DFT results

When monoclinic Pt₂Hf₂Se₅Te₃ [Pm] is calculated with rev-vdW-DF2, the lattice constant a is 6.235 Å, the lattice constant b is 3.806 Å, the lattice constant c is 12.51 Å, the density is 8.548 g/cm³, the mean distance to the nearest neighbour is 2.610 Å and the β of the conventional cell is 93.91 °.
We ran r2SCAN on cubic AlB₃N₄ [P4̄3m] and found that its lattice constant a is 3.823 Å, its density is 3.430 g/cm³, its mean distance to the nearest neighbour is 1.639 Å, its shortest distance from N to its first shell of neighbours is 1.620 Å and its longest distance from N to its first shell of neighbours is 1.774 Å.
We ran r2SCAN on monoclinic CoFe₅MnGe [P2/m] (+1% biaxial strain parallel to (100)) and found that its lattice constant a is 7.023 Å, its lattice constant b is 4.087 Å, its lattice constant c is 7.159 Å, its density is 8.006 g/cm³, its mean distance to the nearest neighbour is 2.449 Å and its shortest distance from Mn to its first shell of neighbours is 2.445 Å.
When orthorhombic VCu₃Se₄ [Imm2] is calculated with r2SCAN, the lattice constant a is 7.701 Å, the lattice constant b is 7.900 Å, the lattice constant c is 10.99 Å, the density is 5.539 g/cm³, the mean distance to the nearest neighbour is 2.362 Å and the shortest distance from Cu to another atom is 2.362 Å.
When MgHgS2 [Cm] is calculated with HSE06, the lattice constant a is 13.59 Å, the lattice constant b is 4.113 Å, the lattice constant c is 7.045 Å, the density is 4.954 g/cm³, the mean distance to the nearest neighbour is 2.478 Å and the β of the conventional cell is 100.3 °.
When GeSi5 [R3] is calculated with PBEsol, the lattice constant a is 6.666 Å and the lattice constant c is 19.09 Å.
We ran RPBE on trigonal CaI₂ [P3̄m1] and found that its lattice constant a is 4.658 Å and its lattice constant c is 8.647 Å. Experimentally, it has a = 4.48, c = 6.96 Å (diffraction).
When a Hf-for-Zr substitution (Hf(Zr)) in orthorhombic AuZr₂B₂ [Cmmm] (1 out of 12) is calculated with r2SCAN, the lattice constant a is 3.137 Å, the lattice constant b is 13.35 Å, the lattice constant c is 3.401 Å, the mean distance from the doped site to its 6 nearest neighbours is 2.492 Å and the change in volume per atom is -0.333 %.
When Cd4ZnSTe4 [R3m] (-1% biaxial strain in the (11-20) plane) is calculated with HSE06, the lattice constant a is 4.459 Å, the lattice constant c is 54.57 Å, the density is 5.554 g/cm³, the mean distance to the nearest neighbour is 2.685 Å, the shortest distance from Zn to its first shell of neighbours is 2.647 Å and the longest distance from Zn to its first shell of neighbours is 2.710 Å.
When hexagonal LaBr₃ [P6₃/m] is calculated with PBE, the lattice constant a is 8.130 Å and the lattice constant c is 4.507 Å. Measurements on LaBr3 (P63/m) find a = 7.97, c = 4.51 Å (Y(OH)3 type).
We ran HSE06+D3 on monoclinic C₁₀H₅F₅Fe [P2₁/m] (pressure: 1 GPa) and found that its lattice constant a is 6.597 Å, its lattice constant b is 9.948 Å, its density is 2.153 g/cm³, its mean distance to the nearest neighbour is 1.242 Å, its shortest distance from H to its first shell of neighbours is 1.076 Å and its longest distance from H to its first shell of neighbours is 1.077 Å. As measured, C10H5F5Fe (P21/m) has a = 6.632, b = 10.479, c = 7.011 Å (single crystal, 100 K, single-crystal X-ray diffraction, on the paper's own axes).
We ran r2SCANh on 1T-NiTe2 [P-3m1] and found that its lattice constant a is 3.861 Å and its lattice constant c is 5.385 Å. In the lab, NiTe2 (P-3m1) shows a = 3.855 Å (CdI2-type trigonal (1T), 300 K, powder XRD).
When orthorhombic Sn₄Ca₂Eu [Immm] is calculated with PBEsol, the lattice constant a is 4.381 Å, the lattice constant b is 4.635 Å, the lattice constant c is 20.39 Å, the density is 5.672 g/cm³, the mean distance to the nearest neighbour is 3.041 Å and the mean distance from Sn to its 3 nearest neighbours is 2.915 Å.
When rhombohedral ScKSeTe [R3m] is calculated with r2SCAN, the lattice constant a is 4.146 Å, the lattice constant c is 23.61 Å, the density is 4.120 g/cm³ and the mean distance to the nearest neighbour is 2.945 Å.
We ran r2SCAN on a N-for-O substitution (N(O)) (3-fold site) in monoclinic AlLaGeO₅ [C2/c] (1 out of 20) and found that its lattice constant a is 6.685 Å, its lattice constant b is 8.948 Å, its lattice constant c is 6.951 Å, its mean distance from the doped site to its 2 nearest neighbours is 1.883 Å and its change in volume per atom is 1.072 %.
We ran PBEsol on TiNiCo2 [P4/mmm] (at 5 GPa) and found that its lattice constant a is 3.524 Å, its lattice constant c is 3.509 Å, its density is 8.553 g/cm³, its mean distance to the nearest neighbour is 2.487 Å, its shortest distance from Co to its first shell of neighbours is 2.487 Å and its longest distance from Co to its first shell of neighbours is 2.492 Å.
When rhombohedral WTl₃O₃F₃ [R3] is calculated with r2SCAN, the lattice constant a is 6.502 Å, the lattice constant c is 15.10 Å, the density is 8.126 g/cm³, the mean distance to the nearest neighbour is 2.170 Å and the mean distance from Tl to its 6 nearest neighbours is 2.818 Å.
When a P-for-Te substitution (P(Te)) (site 1 of 3) in tetragonal La₂SbTe₃ [P4/nmm] (16.7% P doping) is calculated with r2SCAN, the lattice constant a is 4.378 Å, the lattice constant c is 19.22 Å and the change in volume per atom is -3.975 %.
We ran r2SCAN on trigonal CaSr₂O₃ [P3̄m1] and found that its lattice constant a is 3.569 Å, its lattice constant c is 8.763 Å, its density is 4.523 g/cm³ and its mean distance to the nearest neighbour is 2.511 Å.
We ran r2SCAN on rhombohedral AlIn₆Sb₇ [R3m] (ε_[0001] = -2%, uniaxial) and found that its lattice constant a is 4.622 Å, its lattice constant c is 77.22 Å, its density is 5.469 g/cm³, its mean distance to the nearest neighbour is 2.784 Å, its shortest distance from In to its first shell of neighbours is 2.806 Å and its longest distance from In to its first shell of neighbours is 2.823 Å.
When an I-for-Se substitution (I(Se)) in stannite CdCu₂GeSe₄ [I4̄2m] (1 out of 16) is calculated with r2SCAN, the lattice constant a is 5.806 Å, the lattice constant c is 11.27 Å, the mean distance from the doped site to its 4 nearest neighbours is 2.798 Å and the change in volume per atom is 2.779 %.
We ran r2SCAN on monoclinic AgMgSe₂O₆ [C2/m] (ε_[100] = -1.2%, uniaxial) and found that its lattice constant a is 8.236 Å, its lattice constant b is 5.450 Å, its lattice constant c is 6.502 Å, its density is 4.405 g/cm³, its mean distance to the nearest neighbour is 1.768 Å and its shortest distance from Mg to its first shell of neighbours is 2.017 Å.
When tetragonal SrCs₂F₄ [I4/mmm] (+1% biaxial strain parallel to (001)) is calculated with r2SCAN, the lattice constant a is 4.782 Å, the lattice constant c is 14.86 Å, the density is 4.199 g/cm³, the mean distance to the nearest neighbour is 2.522 Å, the shortest distance from Cs to its first shell of neighbours is 2.849 Å and the longest distance from Cs to its first shell of neighbours is 2.849 Å.
When triclinic Na₂H₁₆SO₁₂ [P1̄] (+0.75% biaxial strain parallel to (001)) is calculated with HSE06+D3, the lattice constant a is 7.938 Å, the lattice constant b is 8.130 Å, the lattice constant c is 8.164 Å, the density is 1.814 g/cm³, the mean distance to the nearest neighbour is 1.145 Å and the shortest distance from Na to its first shell of neighbours is 2.336 Å.
When Sr3Ca3Pt3Ag2Au [C2] (+2.4% biaxial strain in the (100) plane) is calculated with r2SCAN, the lattice constant a is 9.848 Å, the lattice constant b is 11.46 Å, the lattice constant c is 6.286 Å, the density is 7.050 g/cm³, the mean distance to the nearest neighbour is 2.959 Å and the shortest distance from Ag to its first shell of neighbours is 2.802 Å.
When Sb3AsS3 [R-3m] (-0.75% biaxial strain in the (0001) plane) is calculated with r2SCAN+D3(BJ), the lattice constant a is 3.889 Å, the lattice constant c is 79.85 Å, the density is 5.110 g/cm³, the mean distance to the nearest neighbour is 2.694 Å, the shortest distance from Sb to its first shell of neighbours is 2.652 Å and the longest distance from Sb to its first shell of neighbours is 2.882 Å.
We ran r2SCAN on a Co-for-Os substitution (Co(Os)) in α-OsP₄ (1 out of 6) and found that its lattice constant a is 4.712 Å, its lattice constant b is 4.697 Å, its lattice constant c is 7.047 Å, its mean distance from the doped site to its 6 nearest neighbours is 2.338 Å and its change in volume per atom is -0.954 %.
We ran rev-vdW-DF2 on hexagonal Sn₅Ba [P6/mmm] and found that its lattice constant a is 5.424 Å and its lattice constant c is 7.086 Å. Experiment gives Sn5Ba (P6/mmm) a = 5.37, c = 7.097 Å (hexagonal, single crystal, 300 K, single-crystal X-ray diffraction).
We ran rVV10 on cubic EuF₂ and found that its lattice constant a is 5.833 Å. In the lab, it shows a = 5.84 Å (powder diffraction).
When monoclinic Ni₃IrGe₂Si₂ [Pm] (ε_[001] = +1.2%, uniaxial) is calculated with r2SCAN, the lattice constant a is 5.274 Å, the lattice constant b is 3.390 Å, the lattice constant c is 5.962 Å, the density is 8.877 g/cm³, the mean distance to the nearest neighbour is 2.336 Å and the shortest distance from Ni to its first shell of neighbours is 2.273 Å.
We ran r2SCAN on trigonal CrRuTlO₆ [P312] and found that its lattice constant a is 5.086 Å, its lattice constant c is 4.705 Å, its density is 7.144 g/cm³ and its mean distance to the nearest neighbour is 1.960 Å.
We ran r2SCAN+rVV10 on a P-for-Se substitution (P(Se)) in triclinic CoSeBr [P1̄] (1 out of 12) and found that its lattice constant a is 3.426 Å, its lattice constant b is 6.160 Å, its lattice constant c is 6.280 Å, its mean distance from the doped site to its 3 nearest neighbours is 2.150 Å and its change in volume per atom is 0.000 %.